DFT results

compound, symmetry, case, functional, remark, result, observed
Ag2SiSe3, P21/c, interstitial H, HSE, -, (+/-) defect level above the top of the valence band 0.93 eV; (+/-) defect level below the bottom of the conduction band 0.75 eV, -
Y2NiPt, Amm2, -, r²SCAN, -, interband ε2 at 0.5 eV 33; interband ε2 at 0.75 eV 32; interband ε2 at 1 eV 26; interband ε2 at 1.25 eV 29; interband ε2 at 1.5 eV 26; interband ε2 at 2 eV 18, -
NaLi2CuH4, I-42m, -, r²SCAN, -, zz component of the Na electric-field-gradient tensor in its principal axis system 0.61 ×10²¹ V/m²; Na-site field-gradient asymmetry parameter 0.00; Na quadrupolar coupling magnitude 1.54 MHz; frequency of the uppermost Na NQR line 0.769 MHz; zz component of the Li electric-field-gradient tensor in its principal axis system 0.103 ×10²¹ V/m²; Li-site field-gradient asymmetry parameter 0.00, -
Ag5Al3(11-20), R3m, 7.3 Å thick layer, r²SCAN, -, electronic density of states near the Fermi level (within about 0.2 eV) 0.296 states/eV per atom, -
YSb3S6, P21/m, electrons as charge carriers, HSE06 with spin–orbit coupling, -, S at carrier concentration 1e+18 cm⁻³ and T = 600 K -549 μV/K; S at carrier concentration 1e+19 cm⁻³ and T = 600 K -351 μV/K; S at carrier concentration 1e+20 cm⁻³ and T = 600 K -156 μV/K; S at carrier concentration 1e+21 cm⁻³ and T = 600 K -37 μV/K, -
CaScCu2Pb2, P-3m1, +0.5% biaxial strain in the (0001) plane, HSE, -, lowest optical phonon frequency at Γ (imaginary shown as negative) 54.31 1/cm, -
CoNbSe4, Pmn21, -, r2SCAN+rVV10, -, D(EF) 0.19 per eV per atom, -
ZrP2S8, P-4n2, "(101) surface, ending in half a plane of S over P, from the bulk band edges", r2SCAN+rVV10, -, surface ionization potential 6.3 eV, -
betaI-Li2CoSiO4, -, -, r2SCAN+U, -, energy above the hull (EAH) 0.0 meV per atom; density 3.34 g cm⁻³, -
MoIrSi(012), Pnma, -, r²SCAN, -, vacuum work function 4.6 eV, -
Nb2Se3, P6322, "j: 0.15, double counting: fixed, bands: r2scan, kelvin: 600", "r2SCAN+DMFT at 600 K with J = 0.15 eV and a fixed double counting, paramagnetic", -, "paramagnetic DMFT band gap 0.0 eV; maximum persistent local moment μ_loc (one Cartesian component, paramagnetic DMFT) 1.29 μ_B; maximum DMFT instantaneous local moment √⟨m_z²⟩ 1.89 μ_B", "Nb2Se3 (P21/m): band gap 0 eV (a metal, no gap)"
amorphous Zr0.55Hf0.33Al0.12O1.05N0.59, -, -, r²SCAN, a learned potential made the glass, static relative permittivity 24.072, -
Mg3Ir, P63cm, -, r²SCAN, -, volume per atom 18 Å^3/atom, Mg3Ir (P63/mmc): volume 18.43 Å³/atom (diffraction)
BaAg2O4, I41/a, at 300 K, r²SCAN, -, Λ_median of heat-carrying phonons 72 nm; median speed of heat-carrying phonons 2.3 km s⁻¹; median lifetime of heat-carrying phonons 26 ps, -
C8H6N2O3S, P212121, -, r2SCAN+rVV10, -, "C 2p PDOS per atom integrated over occupied states 2.8; carbon 2p band centre (filled states only, valence band top at zero) -4.75 eV; H 1s PDOS per atom integrated over occupied states 0.7; hydrogen 1s band centre (filled states only, valence band top at zero) -5.60 eV; O 2p PDOS per atom integrated over occupied states 4.5; oxygen 2p band centre (filled states only, valence band top at zero) -3.23 eV", -
C8H9Cl2NO4, P-1, -, r2SCAN+rVV10, -, average net Bader charge per C atom 0.50 e; average net Bader charge per H atom 0.26 e; average net Bader charge per O atom -1.19 e; average net Bader charge per N atom -1.15 e; average net Bader charge per Cl atom -0.23 e, -
KScPuCl6, P-31c, -, r2SCAN+U, -, calculated energy gap 0.3 eV, -
GdCoSi, P4/nmm, -, r²SCAN, -, bulk modulus B 93 GPa, -
ordered CuCNTe0.25Se0.25S0.5, Cm, -, MACE-MPA-0 (machine-learned potential), -, "speed of sound (shear waves, polycrystal) 1.593 km s⁻¹; θD^el 198.5 K", -
C13H18BrNO2S, P-1, -, r2SCAN+rVV10, -, calculated energy gap 4.2 eV, -
Mn4CoNi3Ge4, Pm, -, r²SCAN, -, formation enthalpy -0.3 eV/atom, -
C26H18I2N2Pd, P-1, -, r2SCAN+rVV10, -, Bader volume averaged over N sites 11.6 Å3; Bader volume averaged over H sites 6.4 Å3; Bader volume averaged over Pd sites 17.7 Å3; Bader volume averaged over C sites 10.6 Å3; Bader volume averaged over I sites 49.4 Å3, -
HfTiRuRh, P4mm, -, r²SCAN, -, free-carrier plasma energy without interband screening 4.90 eV; minimum unscreened ħω_p over polarizations 4.42 eV; lowest plasmon excitation energy 12.97 eV; solar absorptivity of the opaque material 45 %; visible transmittance T_vis at a film thickness of 10 nm 24 %; hyperbolic window width 0.00 eV, -
BaTa2O6, Pmma, p-type carriers, HSE06 with spin–orbit coupling, -, highest power factor normalised by the relaxation time at 300 K 18 ×10¹⁰ W/(m K² s); highest power factor normalised by the relaxation time at 600 K 31 ×10¹⁰ W/(m K² s); highest power factor normalised by the relaxation time at 900 K 40 ×10¹⁰ W/(m K² s), -
cubic Ag (110)/orthorhombic Bi2Al4O9 (100) interface, -, -, r2SCAN+rVV10, this method failed a lab check: work of separation, work of separation 0.85 J/m2, -
Ga5P3Se2S, Pmm2, at 600 K, r²SCAN, -, ω at 50% κph accumulation (100 nm grains) 67 1/cm; ω at 90% κph accumulation (100 nm grains) 134 1/cm, -
ordered AgMg0.5Hg0.5F3, R3, in the unit cell of Na2MgHgF6, r²SCAN, -, "lowest optical phonon frequency at Γ (imaginary shown as negative) -54.51 1/cm; relative permittivity εr (electronic contribution, averaged over directions) 2.897; direction-averaged n(0) 1.702", -
half-Heusler ErPtSb, -, electrons as charge carriers, r2SCAN with spin–orbit coupling, "The undoped crystal's own electrons and holes change the coefficient by 10 μV/K or more up to 10¹⁸ per cm³ at 600 K and up to 10¹⁹ at 900 K, and the second set's often at heavier doping and lower temperature too. Those values hang on the gap, and on giving electrons and holes the same relaxation time. In the DFT code and without spin-orbit coupling, HSE06 gives these bands a gap of 0.67 eV", S at carrier concentration 1e+18 cm⁻³ and T = 300 K -104 μV/K; S at carrier concentration 1e+19 cm⁻³ and T = 300 K -63 μV/K; S at carrier concentration 1e+20 cm⁻³ and T = 300 K -126 μV/K; S at carrier concentration 1e+21 cm⁻³ and T = 300 K -71 μV/K, -
wurtzite CdTe, P63mc, F in an interstitial position, "the study of a defect (r2SCAN, against HSE06's band edges)", -, ΔEf of the defect at midgap under optimal growth conditions for its formation 0.75 eV; interstitial E_f at EF = Eg/2 (elemental chemical potential) -2.43 eV, -
BaCaZnP2, Cmc21, -, HSE, -, calculated Eg (direct) 1.32 eV; calculated electronic band gap Eg with SOC included 0.63 eV, -
Ag3Au4Ge, I4/mmm, -, r²SCAN, -, Fermi-level DOS projected onto Ag 4d orbitals (per eV per Ag atom) 0.042; Fermi-level DOS projected onto Au 5d orbitals (per eV per Au atom) 0.083; Fermi-level DOS projected onto Ge 4s orbitals (per eV per Ge atom) 0.062; Fermi-level DOS projected onto Ge 4p orbitals (per eV per Ge atom) 0.56, -
La2YC3O9F3, Amm2, -, SevenNet-0 (machine-learned potential), -, maximum phonon frequency at Γ (simulation cell) 1453 1/cm, -